According to DFT (PBEsol), VTaTiC3 in I4mm, tetragonal has a lowest q = 0 optical phonon frequency ν_opt (minus sign if imaginary) of 180.4 cm^-1.
According to MACE-MPA-0 (machine-learned potential), Zn3Hf in I4/mmm, tetragonal has a lowest q = 0 optical phonon frequency ν_opt (minus sign if imaginary) of 68.11 cm^-1.
According to DFT (PBEsol), AlCuPt2 in P3m1, trigonal has a lowest q = 0 optical phonon frequency ν_opt (minus sign if imaginary) of 54.06 cm^-1, a basal-plane ρe-ph at 300 K of 4.956 μΩ·cm, a ρph(300 K) along c of 16.92 μΩ·cm, a λep of 0.162 and a mean free path le of conduction electrons at 300 K of 20.08 nm.
At the DFT (PBE) level, AlB2-type NbB2 in P6/mmm (+2% uniaxial strain along [11-20]) shows a lowest q = 0 optical phonon frequency ν_opt (minus sign if imaginary) of 392.2 cm^-1.
According to SevenNet-0 (machine-learned potential), ordered Hf0.5Zr0.5N in P4/nmm, tetragonal has a lowest q = 0 optical phonon frequency ν_opt (minus sign if imaginary) of 75.09 cm^-1.
At the DFT (PBEsol) level, 3C-SiC in F-43m (+1.8% shear strain between [001] and [110]) shows a lowest q = 0 optical phonon frequency ν_opt (minus sign if imaginary) of 776.4 cm^-1.
At the MACE-MPA-0 (machine-learned potential) level, Cu2CoMo in P4mm, tetragonal shows a lowest q = 0 optical phonon frequency ν_opt (minus sign if imaginary) of 101.6 cm^-1.
According to DFT (PBEsol), delta′-niobium(III) nitride in P6_3/mmc, hexagonal (+1% isotropic strain within the (0001) plane) has a lowest q = 0 optical phonon frequency ν_opt (minus sign if imaginary) of 168.9 cm^-1, a basal-plane ρe-ph at 300 K of 16.23 μΩ·cm, a ρph(300 K) along c of 13.06 μΩ·cm, a λep of 0.200 and a mean free path le of conduction electrons at 300 K of 14.50 nm. When unstrained NbN (Fm-3m) is measured, the electron–phonon coupling constant is 0.906 (by McMillan's formula). When unstrained NbN (fcc, Fm-3m) is measured, the resistivity is 78 μΩ cm. When unstrained NbN (phase not stated) is measured, the resistivity is 58 μΩ cm.
According to GFN1-xTB (tight binding), fluorite-type cobalt disilicide (+1.5% [001] uniaxial strain, lateral dimensions fixed) has a lowest q = 0 optical phonon frequency ν_opt (minus sign if imaginary) of 280.1 cm^-1.
At the MACE-MPA-0 (machine-learned potential) level, AlVNAs in P3m1, trigonal (remark: doubtful: it relaxed to a cell whose proportions differ from the given one's by over 8%) shows a lowest q = 0 optical phonon frequency ν_opt (minus sign if imaginary) of 90.61 cm^-1.
According to DFT-LDA, inverse perovskite Sr3NSb has a lowest q = 0 optical phonon frequency ν_opt (minus sign if imaginary) of 76.36 cm^-1.
At the DFT-LDA level, antiperovskite InTi3C in Pm-3m, cubic (in the Ti3AlC lattice) shows a lowest q = 0 optical phonon frequency ν_opt (minus sign if imaginary) of 180.3 cm^-1.
According to SevenNet-0 (machine-learned potential), NbZr2HfO8 in P-4m2, tetragonal has a lowest q = 0 optical phonon frequency ν_opt (minus sign if imaginary) of 13.19 cm^-1.
According to Stillinger-Weber (force field), ZnSe (zinc monoselenide) (-2% isotropic strain within the (111) plane) has a lowest q = 0 optical phonon frequency ν_opt (minus sign if imaginary) of 343.3 cm^-1.
At the PET-OMAD-S (machine-learned potential) level, NaO4Re in I41/a shows a lowest q = 0 optical phonon frequency ν_opt (minus sign if imaginary) of 71.16 cm^-1.
At the DFT (PBEsol) level, RhCu in P-3m1, trigonal shows a lowest q = 0 optical phonon frequency ν_opt (minus sign if imaginary) of 82.48 cm^-1, a basal-plane ρe-ph at 300 K of 10.04 μΩ·cm, a ρph(300 K) along c of 11.00 μΩ·cm, a λep of 0.296 and a mean free path le of conduction electrons at 300 K of 7.268 nm.
At the r2SCAN meta-GGA level, blue gold (In2Au) (+2% isotropic strain within the (111) plane) shows a lowest q = 0 optical phonon frequency ν_opt (minus sign if imaginary) of 107.5 cm^-1, a basal-plane ρe-ph at 300 K of 8.870 μΩ·cm, a ρph(300 K) along c of 9.040 μΩ·cm, a λep of 0.457 and a mean free path le of conduction electrons at 300 K of 13.55 nm. When unstrained In2Au (Fm-3m) is measured, the resistivity is 8 μΩ cm (295 K, quoted from Jan et al.) and the resistivity is 6.3 μΩ cm (273 K).
According to DFT (PBEsol), AlPS4 (aluminium thiophosphate) in I-4, tetragonal has a lowest q = 0 optical phonon frequency ν_opt (minus sign if imaginary) of 100.6 cm^-1, a mean phonon thermal conductivity κph at a temperature of 300 K of 5.792 W/mK, a κL perpendicular to c at 300 K of 5.401 W/mK, a lattice thermal conductivity parallel to c (300 K) of 6.575 W/mK, an orientation-averaged phonon thermal conductivity at 300 K for isotopically pure material of 5.834 W/mK and a one-third of the trace of the high-frequency dielectric tensor of 5.456.
According to DFT (PBEsol), ZnO (zinc monoxide) (+1% uniaxial deformation along [0001]) has a lowest q = 0 optical phonon frequency ν_opt (minus sign if imaginary) of 94.78 cm^-1, a mean phonon thermal conductivity κph at a temperature of 300 K of 48.20 W/mK, a κL perpendicular to c at 300 K of 45.81 W/mK, a lattice thermal conductivity parallel to c (300 K) of 52.97 W/mK and an orientation-averaged phonon thermal conductivity at 300 K for isotopically pure material of 53.55 W/mK. Experiment gives unstrained ZnO (P63mc) a thermal conductivity of 60 W/(m K) (300 K) and a thermal conductivity of 54 W/(m K) (single crystal, along c, 300 K). Experiment gives unstrained ZnO (wurtzite, P63mc) a thermal conductivity of 60 W/(m K) (in the basal plane).
According to DFT (PBEsol), Al2GaAs3 in P3m1, trigonal (+1.5% isotropic strain within the (0001) plane) has a lowest q = 0 optical phonon frequency ν_opt (minus sign if imaginary) of 58.91 cm^-1.
According to DFT (PBEsol), WMoCGe in P3m1 has a lowest q = 0 optical phonon frequency ν_opt (minus sign if imaginary) of 157.1 cm^-1, a basal-plane ρe-ph at 300 K of 29.82 μΩ·cm, a ρph(300 K) along c of 13.53 μΩ·cm, a λep of 0.337 and a mean free path le of conduction electrons at 300 K of 7.412 nm.
At the DFT (PBEsol) level, α-dilithium oxide (-0.8% isotropic strain within the (111) plane) shows a lowest q = 0 optical phonon frequency ν_opt (minus sign if imaginary) of 447.3 cm^-1 and a one-third of the trace of the high-frequency dielectric tensor of 2.953. Measurements on unstrained Li2O (Fm-3m) find an electronic permittivity of 2.68 (infrared reflectivity).
At the DFT (PBEsol) level, ScYAlN3 in P3m1 shows a lowest q = 0 optical phonon frequency ν_opt (minus sign if imaginary) of 147.4 cm^-1.
At the DFT (PBEsol) level, hcp Ru in P63/mmc (-3.6% biaxial strain in the (11-20) plane, other dimensions held) shows a lowest q = 0 optical phonon frequency ν_opt (minus sign if imaginary) of 228.5 cm^-1.